We ran HSE06 on Cs$_2$AmCl$_6$ (No. 139) and found that its calculated energy band gap is 1.65 eV. When the point defect Al$_{\mathrm{Hf}}$ in hafnium zirconate (No. 65) is calculated with r2SCAN with HSE06 band edges, the zero-phonon line for electron capture in charge state 0 is 4.42 eV, the relaxation energy for electron capture in charge state 0 is 1.41 eV, the mean phonon energy ħω for electron capture at q = 0 is 52 meV, the Huang–Rhys factor S (lower bound, electron capture, q = 0) is 27.3, the classical barrier for nonradiative electron capture in the 0 charge state is 1.60 eV and the E$_{em}$ (radiative e⁻ capture, initial charge 0) is 3.00 eV. We ran CAM-B3LYP+SOC on C$_4$Br$_2$F$_6$Te (No. 15) and found that its calculated energy band gap is 6.42 eV. When TlC4N4H2 (C2/c) is measured, the volume is 12.35 Å³/atom (100 K, diffraction). When TlC$_4$N$_4$H$_2$ (No. 15) is calculated with r2SCAN, the atomic volume is 12.8 Å3/atom. When MgCd$_3$S$_3$Se(010) (No. 8) (8.3 Å slab) is calculated with PBEsol, the surface ionization energy is 6.09 eV. We ran DD-RSH-CAM on the point defect Al$_{\mathrm{Mg}}$ in huntite (CaMg$_3$(CO$_3$)$_4$) and found that its charge-state transition level (1+/0) referenced to the VBM is 7.79 eV, its charge-state transition level (1+/0) under the CBM is 2.36 eV, its charge-state transition level (2-/3-) referenced to the VBM is 8.51 eV and its charge-state transition level (2-/3-) under the CBM is 1.64 eV. When K$_7$Au$_5$Sb$_4$O$_{16}$ (No. 3) (with the lattice vectors of K$_7$Ag$_5$Sb$_4$O$_{16}$) is calculated with HSE06, the average electron effective mass is 0.55 m0. When a 2D sheet of NaTaOCl$_4$ (No. 12) (2-layer slab) is calculated with MVS (remark: doubtful: the cells may differ in a second way, such as a distortion that only some of them made, so their differences needn't come from the stated change), the average electron effective mass is 0.95 m0. We ran PET-MAD-S 1.6 (machine-learned potential) on RbNCO (R3m) (on the lattice of KNCO) and found that its lowest zone-centre optic mode frequency (negative when imaginary) is 147.2 cm^-1. When lithium europium tetraphosphate (No. 15) is calculated with r2SCAN shifted to the HSE06 gap, the photon energy hν at the 1 per micron onset of direct absorption is 3.71 eV, the calculated E$_{onset}$ − E$_g$ is 0.03 eV, the photon energy hν at the 10 per micron onset of direct absorption is 10.08 eV, the 589 nm absorption coefficient due to k-conserving transitions is 0.00 per μm and the theoretical maximum power conversion efficiency of a 0.5 μm thick solar cell from direct absorption is 0.5 %. When LaMgRhGe$_2$ (No. 119) is calculated with r2SCAN, the average atomic basin volume of lanthanum from Bader analysis is 22.2 Å³, the average atomic basin volume of magnesium from Bader analysis is 5.8 Å³, the average atomic basin volume of rhodium from Bader analysis is 23.7 Å³ and the average atomic basin volume of germanium from Bader analysis is 23.7 Å³. We ran DD-r2SCANH on C28H16N2 (C2/c) (+2.4% shear strain between [010] and [001]) (remark: doubtful: the k-mesh, or the interpolation on it, may be too coarse) and found that its calculated energy band gap is 2.73 eV.